Calculated properties

[DFT (r2SCAN)] FeVSb (space group P63/mmc, No. 194), ε_[1-100] = +3%, uniaxial (remark: doubtful: the cells may be in different spin or electronic states, so their differences needn't come from the stated change): net spin moment = 1.22 μB per atom
[hybrid DFT (HSE06)] Ba2Sr2ZrW3O6N6 (space group Cc): calculated bandgap energy = 1.77 eV
[DFT (r2SCAN)] L12 SnNi3 (space group Pm-3m, No. 221): unit-cell edge length a = 3.688 Å, theoretical density = 9.757 g/cm³, avg. NN distance rNN = 2.608 Å, smallest separation between any tin atom and another atom = 2.608 Å [measured: a = 3.735 Å (diffraction)]
[DFT (r2SCAN)] V3CrRh (space group C2/m): net spin moment = 0.12 μB per atom
[r2SCAN+rVV10] VNbCSe2 (space group P3m1, No. 156): mean interband ε″ (800–2500 nm) = 22
[N12] GaMnNi2 (space group I4/mmm, No. 139): orbital part of the moment on the most strongly magnetic element = 0.029 Bohr magnetons
[DFT (r2SCAN)] Pd2DySi (space group Pnma, No. 62): interband ε2 at 3 eV = 11, interband ε2 at 5 eV = 7.3
[DD-RSH-CAM] WIn6O12 (space group R-3, No. 148), In self-interstitial (remark: further charges may be stable): trap level Et − Ev (2+/3+) = 3.87 eV, trap depth Ec − Et (2+/3+) = 0.82 eV, trap level Et − Ev (+/2+) = 3.95 eV, trap depth Ec − Et (+/2+) = 0.74 eV